We ran DFT-HSE06 on Al on Zn's site next to N on Te's site in ZnTe (space group F-43m) (remark: at or just beyond a band edge in HSE06) and found that its (−1/0) acceptor level above the valence band is 2.26 eV and its (−1/0) acceptor level below the conduction band is -0.02 eV.
We ran DFT-r2SCAN on Ca2ZnGe3 (space group P63/mmc) and found that its interband ε2 averaged over 800–2500 nm is 8.5.
We ran DFT-r2SCAN on cubic Co2 In1 Zr1 (space group Fm-3m) (remark: metallic, and in good metals electrons carry most of the heat) and found that its Pugh ratio (K/G) is 1.55, its P-wave velocity VP is 5.41 km/s, its S-wave velocity VS is 3.19 km/s, its average acoustic velocity is 3.53 km/s, its Debye temperature θD is 420 K and its theoretical minimum κL is 1.0 W/(m K).
When trigonal N1 Np2 O1 S1 (space group P3m1) is calculated with DFT-r2SCAN, the 6d orbital population per Np atom (occupied states) is 1.5, the band center ε_6d − E_VBM of occupied Np states is -4.24 eV, the 5f orbital population per Np atom (occupied states) is 4.0, the band center ε_5f − E_VBM of occupied Np states is -0.88 eV, the 2p orbital population per O atom (occupied states) is 4.6 and the band center ε_2p − E_VBM of occupied O states is -5.08 eV.
When hexagonal Ca1 Pd3 Si2 (space group P6/mmm) is calculated with DFT-r2SCAN, the interband imaginary permittivity ε″ at 3 eV is 6.4 and the interband imaginary permittivity ε″ at 5 eV is 5.8.
When Ta4Nb3 (space group P6/mmm) is calculated with PBEsol+DMFT, the maximum PM-phase persistent d-shell moment is 0.058 Bohr magnetons, the largest instantaneous d-shell moment m_inst is 1.720 Bohr magnetons and the quasiparticle mass enhancement is 1.029.
We ran MACE-MPA-0 (machine-learned potential) on cubic Ba3 Ge1 O1 (space group Pm-3m) and found that its longitudinal sound velocity vl (polycrystalline) is 3.649 km/s, its polycrystalline transverse sound velocity is 2.039 km/s and its θD from the mean sound velocity is 214.1 K.
We ran DFT-r2SCAN on triclinic B2 O5 Sr2 (space group P-1) and found that its C11 is 107 GPa, its C12 is 53.9 GPa, its C13 is 68.8 GPa, its C22 is 125 GPa, its C23 is 50.8 GPa and its C33 is 140 GPa.
When monoclinic Bi1 La1 Rb2 S4 (space group P2/m) is calculated with DFT-PBEsol, the polycrystalline transverse sound velocity is 2.219 km/s and the θD from the mean sound velocity is 239.5 K.
When tetragonal La1 O8 V2 Y1 (space group I-4m2) is calculated with SOGGA11-X, the calculated band-gap energy is 6.74 eV.
We ran r²SCAN+rVV10 on tetragonal C1 Ge2 Mo2 Th1 (space group P4/mbm) and found that its E_f is -0.48 eV per atom.
When rhombohedral Cu2 O3 (space group R-3c) is calculated with DFT-r2SCAN, the ρ is 6.20 g cm⁻³ and the cohesive energy is 3.82 eV per atom.
We ran rev-vdW-DF2 on the (010) surface of TiWB2 (space group Pmc21) (13.4 Å film) (remark: doubtful: it includes the strain energy of another functional's geometry) and found that its specific surface energy is 4.32 J m-2.
We ran r²SCAN+rVV10 on orthorhombic Ba1 La1 Ni1 Te3 (space group Cmcm) and found that its 5p orbital population per Ba atom (occupied states) is 6.0, its band center ε_5p − E_VBM of occupied Ba states is -13.86 eV, its 5d orbital population per La atom (occupied states) is 2.0, its 4f orbital population per La atom (occupied states) is 0.2, its band center ε_4f − E_VBM of occupied La states is -1.59 eV and its 3d orbital population per Ni atom (occupied states) is 8.8.
We ran MACE-MPA-0 (machine-learned potential) on cubic O1 Pb1 (space group Fm-3m) and found that its Hill shear modulus is 32.52 GPa, its Hill-averaged Young's modulus is 87.44 GPa, its c11 is 151.2 GPa, its c12 is 64.73 GPa, its c44 is 26.85 GPa and its Poisson's ratio (Voigt–Reuss–Hill average) is 0.344.
We ran DFT-r2SCAN on cubic C3 O9 Sc2 (space group I2_13) and found that its ∂Eg/∂p is 88.2 meV/GPa, its calculated band-gap deformation potential dE_g/d ln V is -7.34 eV, its calculated rate of change of the minimum vertical gap with the natural logarithm of volume is -7.58 eV and its incompressibility K is 83.2 GPa.
We ran MEAM (force field) on dhcp Pd (space group P6_3/mmc) and found that its volume is 14.7 Å³ per atom. As measured, Pd (Fm-3m) has a volume of 14.75 Å³/atom (diffraction).
We ran HSE06+BSE on rhombohedral Br4 Ra1 Sr1 (space group R-3m) (biaxial ε∥ = +1%, (0001) plane) and found that its 589 nm refractive index with excitonic contributions included is 1.958.
We ran DFT-r2SCAN on ScHfO (space group P4/nmm) and found that its bulk resistivity × MFP, c direction is 12.73 10⁻¹⁶ Ω m².
We ran r²SCAN with spin–orbit coupling on electrons in AgZnPO4 (space group P21/c) and found that its Seebeck coefficient at 300 K and a carrier concentration of 1e+18 cm⁻³ is -399 uV/K, its Seebeck coefficient at 300 K and a carrier concentration of 1e+19 cm⁻³ is -209 uV/K and its Seebeck coefficient at 300 K and a carrier concentration of 1e+20 cm⁻³ is -66 uV/K.
When monoclinic Ge1 Rb2 Se2 Te1 (space group C2/m) is calculated with r²SCAN+rVV10, the nearest-neighbour bond length d(Ge–Se) is 2.30 angstrom, the nearest-neighbour bond length d(Ge–Te) is 2.53 angstrom and the nearest-neighbour bond length d(Rb–Se) is 3.35 angstrom.
When tetragonal Ba2 Br2 F1 H1 (space group P-4m2) is calculated with r²SCAN+rVV10, the nearest-neighbour bond length d(Ba–F) is 2.66 angstrom, the nearest-neighbour bond length d(Ba–H) is 2.66 angstrom and the nearest-neighbour bond length d(Ba–Br) is 3.38 angstrom.
When LaYW2C3 (space group Cm) is calculated with DFT-r2SCAN, the bandgap calculated with spin–orbit coupling (SOC) is 0.00 eV.
When LaPd2 (space group Cmcm) is calculated with DFT-r2SCAN, the rigidity modulus is 26.4 GPa, the Young's modulus is 72.6 GPa, the Poisson's ratio is 0.38, the ρ is 9.18 g cm⁻³, the incompressibility K is 96.6 GPa and the Ranganathan–Ostoja-Starzewski anisotropy index is 1.0.
We ran r²SCAN with HSE06 band edges on Cl incorporated on the O sublattice in orthorhombic La2 O5 Zn2 (space group Pnma) (Wyckoff position 8d at (0.04, 0.64, 0.92), chemical potential limit that minimizes the defect formation energy) and found that its defect formation energy with EF halfway between the VBM and CBM is 1.52 eV.
When Ni incorporated on the Cu sublattice in tetragonal Al1 B1 Cu2 S4 (space group I-4) (2c position, (x, y, z) = (0, 0.5, 0.25), growth chemical potentials minimizing the defect's E_form) is calculated with r²SCAN with HSE06 band edges, the defect formation energy of the +1 charge state for EF at the valence band edge is -0.24 eV, the defect formation energy of the 0 charge state for EF at the valence band edge is 0.45 eV and the defect formation energy of the -1 charge state for EF at the valence band edge is 2.63 eV.
We ran DFT-r2SCAN on trigonal F6 Hg3 P1 (space group P-31m) and found that its mercury 5d density of states at the Fermi energy per eV per mercury atom is 0.012, its phosphorus 3p density of states at the Fermi energy per eV per phosphorus atom is 0.002 and its fluorine 2p density of states at the Fermi energy per eV per fluorine atom is 0.003.
When Li2PO2N (space group Cmc21) is calculated with DFT-r2SCAN, the ρ is 2.65 g cm⁻³, the formation energy ΔEcp relative to the most competing phases is -7 meV/atom and the cohesive energy is 4.89 eV per atom.
When orthorhombic Al1 La1 Ni4 (space group Cmmm) is calculated with r²SCAN with the RPA's correction, the average E_f of a set of vacancies after RPA correction is 1.47 eV.
We ran DFT-r2SCAN on cubic Co1 Sc1 Te1 (space group F-43m) and found that its volume is 18.2 Å³ per atom.
When rhombohedral Co1 In1 Ru2 Sc4 (space group R-3m) is calculated with DFT-r2SCAN, the scandium 3d density of states at the Fermi energy per eV per scandium atom is 0.41, the cobalt 3d density of states at the Fermi energy per eV per cobalt atom is 0.31, the ruthenium 4d density of states at the Fermi energy per eV per ruthenium atom is 0.35, the indium 5s density of states at the Fermi energy per eV per indium atom is 0.054 and the indium 5p density of states at the Fermi energy per eV per indium atom is 0.49.
We ran r²SCAN+rVV10 on orthorhombic As1 Na2 S4 Tl1 (space group Pmn2_1) and found that its energy above the convex hull is 36 meV/atom, its cohesive energy is 3.21 eV per atom, its ρ is 3.80 g cm⁻³ and its formation energy per atom including spin-orbit coupling is -0.691 eV per atom.